DFT results

P63/mmc Co(0001) on I4/mcm TiSb2(101) was studied in r2SCAN+rVV10, where its work of separation equals 2.67 J/m², its shortest distance across equals 2.38 Å and its contact potential equals 0.671 eV.

Within r2SCAN, Ni7GaAs2Te2 (space group I4/mmm) is found to have a mean Bader basin volume (Ni) of 12.0 Å³, a mean Bader basin volume (Ga) of 11.5 Å³, a mean Bader basin volume (As) of 19.7 Å³ and a mean Bader basin volume (Te) of 24.1 Å³.

Within r2SCAN, Cd4Hg2SSe5 (space group P3m1) is found to have a lowest optical phonon at the zone centre (negative if imaginary) of 17.37 cm⁻¹.

N-type conduction in calcium cyanamide (space group R-3m) was studied in r2SCAN with spin–orbit coupling, where its highest power factor over relaxation time (300 K) equals 7.0 ×10¹⁰ W/(m K² s), its highest power factor over relaxation time (600 K) equals 24 ×10¹⁰ W/(m K² s) and its highest power factor over relaxation time (900 K) equals 47 ×10¹⁰ W/(m K² s).

sodium indium uranium bromide (Na2InUBr8) (space group P2/m) was studied in r2SCAN+U, where its magnetisation equals 0.089 T.

Co2GeS4 (space group I-42m) was studied in r2SCAN0, where its theoretical band gap equals 4.0 eV.

SrSnSiO5 (space group C2/c) was studied in r2SCAN, where its electron effective mass equals 0.44 electron masses.

Within HSE06, interstitial N in AlN (space group P42/mnm) is found to have a transition level above valence band (-1/-3) of 4.72 eV and a transition level below conduction band (-1/-3) of 0.49 eV.

Within OFR2, Ti2Pt2Ni2InAl (space group P-4m2) (-1% uniaxial strain along [001]) is found to have a volume of 14 Å³ per atom.

titanium niobium carbide (Ti2NbC) (space group C2/m) was studied in r2SCAN, where its electron phonon coupling lambda equals 0.66, its three lowest branches share of lambda equals 70 %, its superconducting temperature equals 3.7 K, its superconducting temperature anisotropic equals 4.6 K, its superconducting temperature by McMillan's formula equals 4.3 K and its superconducting temperature by Allen and Dynes formula equals 4.4 K.

Mg2CdHgS3Se (space group Pm) was studied in PBEsol, where its volume equals 25 Å³ per atom.

intermetallic Hf3FeRu4 (space group P4/mmm) was studied in r2SCAN, where its log moment slope with log volume equals 0.41 and its hydrostatic bulk modulus equals 210 GPa.

In experiments on Bi2O3 (P-421c), the volume is 16.88 Å³/atom (diffraction). Bi2O3 (space group P-421c) was studied in r2SCAN+rVV10, where its volume equals 17 Å³ per atom.

Within r2SCAN, intermetallic Y2AgAu6 (space group C2/m) is found to have a theoretical band gap with spin-orbit coupling of 0.00 eV.

Within HSE06, InI (space group Cmcm) is found to have a theoretical least direct gap of 1.61 eV, a theoretical band gap with spin-orbit coupling of 1.37 eV and a theoretical least direct gap with spin-orbit coupling of 1.53 eV.

Within SCAN, gallium antimonate (space group C2/m) is found to have an electron effective mass of 0.25 electron masses.

Within r2SCAN+rVV10, TeSe2 (space group P-3m1) (remark: has imaginary modes; may be too low, without LO-TO splitting) is found to have a highest phonon frequency of 228 cm-1.

Within r2SCAN+rVV10, the interface between Pt3Sn(111) and S-ended Ti2SC(0001) (211 MAX structure) (remark: this method failed its lab check) is found to have a work of separation of 1.61 J/m², a work of adhesion (at most twice the metal's surface energy) of 1.61 J/m² and a contact angle of 93 degrees.

SbSe6Tl5 (space group C2/m) was studied in r2SCAN+rVV10, where its states at the Fermi level per eV per atom of its element (Tl 6s) equals 0.11, its states at the Fermi level per eV per atom of its element (Tl 6p) equals 0.046, its states at the Fermi level per eV per atom of its element (Sb 5s) equals 0.079, its states at the Fermi level per eV per atom of its element (Sb 5p) equals 0.036 and its states at the Fermi level per eV per atom of its element (Se 4p) equals 0.21.

The neutral O vacancy (on the site with bonds of Hf 2.03, Hf 2.14, Hf 2.14 Å) in hafnium oxide (polar orthorhombic, net charge 0) was studied in RPA+ on HSE06's orbitals (remark: this method missed its lab check), where its formation energy (against half a free O2 molecule) equals 6.96 eV.

GeS5Y6 (space group C2/m) was studied in r2SCAN, where its unscreened plasma energy of free electrons equals 5.11 eV, its least unscreened plasma energy over polarisations equals 5.01 eV, its lowest plasmon equals 1.95 eV, its width of clear window above plasmon equals 0.00 eV, its sunlight absorbed by an opaque piece equals 42 % and its daylight through a 10 nm film equals 69 %.

Br2ClMnRb (space group R-3m) was studied in r2SCAN+U+rVV10, where its energy above hull equals 7 meV/atom and its density equals 3.86 g/cm³.

Within PBEsol, AgBrCaI2 (space group C2) is found to have an electron effective mass of 0.26 electron masses.

gadolinium rhodium tantalum oxide (Gd8RhTa7O32) (space group P1) was studied in r2SCAN, where its formation energy equals -3.3 eV per atom.

Within r2SCAN+rVV10, GaP(110) [F-43m] covered by AlGaN2(100) [Pmc2_1] [wurtzite (11-20)] is found to have a work of separation of 1.39 J/m², a shortest distance across of 1.79 Å and an interface dipole of -0.33 eV.

N-type conduction in lithium dihydrogen phosphate (space group Pna2_1) was studied in HSE06 with spin–orbit coupling, where its Seebeck coefficient at 300 K (doping 1e+18 per cm³) equals -417 μV/K, its Seebeck coefficient at 300 K (doping 1e+19 per cm³) equals -226 μV/K and its Seebeck coefficient at 300 K (doping 1e+20 per cm³) equals -75 μV/K.

Within r2SCAN, B4GaNa3O9 (space group P2_1/m) is found to have an electron Frohlich coupling of 2.75, an electron polaron binding of 189 meV, an electron polaron mass of 1.0 m_e, a hole Frohlich coupling of 9.48 and a mean longitudinal polar phonon of 66 meV.

cubic sodium bismuthide was studied in HSE06 with spin–orbit coupling, where its undoped carriers of each sign (300 K) equals 1.8e+18 per cm³, its undoped carriers of each sign (600 K) equals 6.3e+18 per cm³ and its undoped carriers of each sign (900 K) equals 1.6e+19 per cm³.

In2O3 (space group Cmc21) (-1.5% biaxial strain in the (001) plane) was studied in HSE06, where its longest distance from O to its first shell of neighbours equals 2.086 Å and its strain normal to the (001) plane equals 0.965 %.

Pt5Bi8I3 (space group C2/m) was studied in r2SCAN+rVV10, where its elastic constant (C44) equals 29.5 GPa, its elastic constant (C55) equals 17.1 GPa, its elastic constant (C66) equals 12.1 GPa, its elastic constant (C15) equals -5.2 GPa, its elastic constant (C25) equals -1.6 GPa and its elastic constant (C35) equals 14.2 GPa.

ordered La2In0.5Ga0.5 (space group C2/m) was studied in r2SCAN, where its field gradient Vzz (In) equals 13.1 ×10²¹ V/m², its field gradient's asymmetry (In) equals 0.21, its quadrupole coupling size (In) equals 244 MHz and its highest NQR line (In) equals 40.5 MHz.

Within r2SCAN, intermetallic IrPd2Zn3Ga3 (space group P-62m) is found to have a bulk modulus of 136 GPa.